orthorhombic CS2 (#64), at 1.5 GPa by HSE06+D3 → a-axis lattice constant 6.069 Å, lattice parameter b 5.245 Å, c-axis lattice parameter 8.983 Å, ρ 1.768 g/cc, average nearest-neighbor distance 1.541 Å, shortest bond length from C to its first coordination sphere 1.541 Å; vs experiment: CS2 (Cmce): a = 6.344, b = 5.524, c = 8.997 Å (single crystal, 143 K, single-crystal X-ray diffraction, on the paper's own axes); CS2 (Cmce) at ambient pressure: density 1.554 g/cm³
trigonal AlAsGa2N2 (#156) by r2SCAN meta-GGA → a-axis lattice constant 3.399 Å, c-axis lattice parameter 8.577 Å, ρ 5.212 g/cc, average nearest-neighbor distance 2.005 Å
1T-PdSe2, -1% uniaxial strain along [1-100] by r2SCAN meta-GGA → a-axis lattice constant 3.734 Å, c-axis lattice parameter 5.057 Å, ρ 7.143 g/cc, average nearest-neighbor distance 2.520 Å, shortest bond length from Se to its first coordination sphere 2.520 Å, maximum distance from Se to its first-shell neighbors 2.527 Å; vs experiment: unstrained PdSe2 (distorted pyrite-type orthorhombic, Pbca): density 6.77 g/cm³
triclinic As2S4Sr (#1) by r2SCAN meta-GGA → a-axis lattice constant 5.664 Å, lattice parameter b 5.955 Å, c-axis lattice parameter 5.956 Å
V2O5 (C2/m), N substituting for O (3-fold site), 1 in 20 by r2SCAN meta-GGA → a-axis lattice constant 11.54 Å, lattice parameter b 3.573 Å, c-axis lattice parameter 4.293 Å, mean distance between the dopant and its 3 nearest neighbours 1.963 Å, volume change per atom -0.873 %
NaLi3Te2 (P-4m2) by DFT (PBEsol) → a-axis lattice constant 4.723 Å, c-axis lattice parameter 6.685 Å, ρ 3.329 g/cc, average nearest-neighbor distance 2.871 Å
ReRh2 (Cmcm) by r2SCAN meta-GGA → a-axis lattice constant 2.703 Å, lattice parameter b 14.19 Å, c-axis lattice parameter 4.341 Å, ρ 15.64 g/cc, average nearest-neighbor distance 2.662 Å, shortest bond length from Rh to its first coordination sphere 2.646 Å
Ba2MgB2O6 (R-3m), Si substituting for B, 25% Si by DFT (PBEsol) → a-axis lattice constant 5.437 Å, c-axis lattice parameter 16.09 Å, mean distance between the dopant and its 3 nearest neighbours 1.618 Å, volume change per atom 2.428 %
AlB2-type B2Ta, Sb incorporated on the Ta sublattice, 6.25% Sb by r2SCAN meta-GGA → a-axis lattice constant 3.094 Å, c-axis lattice parameter 3.365 Å, mean distance between the dopant and its 12 nearest neighbours 2.496 Å, volume change per atom 2.006 %
triclinic indium gallium aluminum oxide (In5GaAl2O12) (#1) by r2SCAN meta-GGA → a-axis lattice constant 6.094 Å, lattice parameter b 6.118 Å, c-axis lattice parameter 6.148 Å, ρ 6.451 g/cc, average nearest-neighbor distance 1.969 Å, shortest bond length from O to its first coordination sphere 1.890 Å
KScSe2 (P-3m1) by r2SCAN meta-GGA → a-axis lattice constant 3.972 Å, c-axis lattice parameter 7.727 Å, ρ 3.806 g/cc, average nearest-neighbor distance 2.879 Å
defect chalcopyrite Ga2HgSe4 by r2SCAN+D4 → a-axis lattice constant 5.770 Å, c-axis lattice parameter 10.792 Å; vs experiment: a = 5.715, c = 10.78 Å (defect chalcopyrite, 298 K)
triclinic C8H10N2O6 (#1), at 3 GPa by HSE06+D3 → a-axis lattice constant 4.745 Å, lattice parameter b 5.018 Å, c-axis lattice parameter 9.114 Å, ρ 1.862 g/cc, average nearest-neighbor distance 1.109 Å, shortest bond length from C to its first coordination sphere 1.076 Å; vs experiment: C8H10N2O6 (P1): a = 4.918, b = 5.49, c = 9.532 Å (293 K, X-ray diffraction, on the paper's own axes)
rhombohedral Ga7P6Sb (#160) by r2SCAN meta-GGA → a-axis lattice constant 3.921 Å, c-axis lattice parameter 67.41 Å, ρ 4.416 g/cc, average nearest-neighbor distance 2.374 Å
tetragonal indium bismuth telluride (In4BiTe2) (#141) by r2SCAN meta-GGA → a-axis lattice constant 9.785 Å, c-axis lattice parameter 9.648 Å
orthorhombic BrSSb (#62) by OFR2 → a-axis lattice constant 8.307 Å, lattice parameter b 3.926 Å, c-axis lattice parameter 9.888 Å; vs experiment: a = 8.26, b = 3.97, c = 9.79 Å (diffraction, on the paper's own axes)
Ca2VO3 (Immm) by HSE06 hybrid DFT → a-axis lattice constant 3.267 Å, lattice parameter b 4.635 Å, c-axis lattice parameter 9.767 Å
beta-AlCo by r2SCAN meta-GGA → a-axis lattice constant 2.823 Å, ρ 6.340 g/cc, average nearest-neighbor distance 2.445 Å, mean interatomic distance between aluminum and its 8 nearest neighbouring atoms 2.445 Å; vs experiment: a = 2.86 Å, density 6.04 g/cm³ (given as specific gravity)
trigonal CN7V2W6 (#156) by r2SCAN meta-GGA → a-axis lattice constant 2.844 Å, c-axis lattice parameter 22.44 Å
CsCuBr3 (C2221) by HSE06 hybrid DFT → a-axis lattice constant 7.866 Å, lattice parameter b 12.99 Å, c-axis lattice parameter 13.06 Å; vs experiment: a = 7.666, b = 12.776, c = 12.653 Å (diffraction, on the paper's own axes)
alpha-MnMoO4 (#12), Ga incorporated on the Mn sublattice (site 2 of 2), 1 in 4 by r2SCAN meta-GGA (remark: not the ground state) → a-axis lattice constant 10.28 Å, lattice parameter b 9.399 Å, c-axis lattice parameter 7.111 Å, mean distance between the dopant and its 6 nearest neighbours 2.014 Å, volume change per atom -3.490 %
tetragonal intermetallic MgScGa6 (#123) by r2SCAN meta-GGA → a-axis lattice constant 5.835 Å, c-axis lattice parameter 4.058 Å
tetragonal Al2BeN4Si (#121) by r2SCAN meta-GGA → a-axis lattice constant 4.221 Å, c-axis lattice parameter 8.444 Å, ρ 3.247 g/cc, average nearest-neighbor distance 1.793 Å
fluorite CdF2 by revPBE → a-axis lattice constant 5.549 Å; vs experiment: a = 5.4 Å (fluorite, 298 K)
orthorhombic titanium iron platinum antimonide (Ti2FePtSb2) (#43) by r2SCAN meta-GGA → a-axis lattice constant 8.562 Å, lattice parameter b 8.568 Å, c-axis lattice parameter 11.96 Å
euclase (AlBeHO5Si) by DFT (PBE) → a-axis lattice constant 4.679 Å, lattice parameter b 14.487 Å, c-axis lattice parameter 4.827 Å, β 100.37 deg; vs experiment: c = 4.633 Å (euclase, monoclinic, single crystal, 300 K, P21/a setting, single-crystal XRD, on the paper's own axes)
trigonal CaH2O2 (#164) by B3LYP → a-axis lattice constant 3.624 Å, c-axis lattice parameter 5.108 Å; vs experiment: a = 3.592, c = 4.905 Å (298 K, diffraction)
trigonal intermetallic U3Fe2PtGa3 (#143), Au incorporated on the Fe sublattice (next to 6 Ga and 3 U), 1 in 6 by DFT (PBEsol) (remark: doubtful) → a-axis lattice constant 6.647 Å, c-axis lattice parameter 4.014 Å, mean distance between the dopant and its 9 nearest neighbours 2.737 Å, volume change per atom 2.840 %
monoclinic P2S6Zn2 (#12) by r2SCAN meta-GGA → a-axis lattice constant 5.975 Å, lattice parameter b 10.352 Å, c-axis lattice parameter 7.023 Å, β 106.40 deg; vs experiment: a = 5.958, b = 10.325, c = 6.765 Å (monoclinic layered, single crystal, single-crystal XRD, on the paper's own axes)
C18H10Br2N2O4 (P21/c), at 1 GPa by r2SCAN+D3(BJ) → a-axis lattice constant 11.77 Å, lattice parameter b 4.770 Å, c-axis lattice parameter 13.92 Å, ρ 2.127 g/cc, average nearest-neighbor distance 1.211 Å, volume change -5.894 %
Mn3Si (Fm-3m) by DFT (PBEsol) (remark: doubtful) → a-axis lattice constant 5.565 Å, ρ 7.433 g/cc, average nearest-neighbor distance 2.410 Å, shortest bond length from Si to its first coordination sphere 2.410 Å, maximum distance from Si to its first-shell neighbors 2.410 Å; vs experiment: a = 5.722 Å (BiF3 type, superstructure cell), density 6.71 g/cm³ (low temperature form, pycnometry)
monoclinic scandium indium aluminum nitride (Sc2InAl2N5) (#12) by r2SCAN meta-GGA → a-axis lattice constant 10.15 Å, lattice parameter b 3.107 Å, c-axis lattice parameter 7.624 Å, ρ 5.223 g/cc, average nearest-neighbor distance 2.094 Å, β (conventional cell) 119.6 deg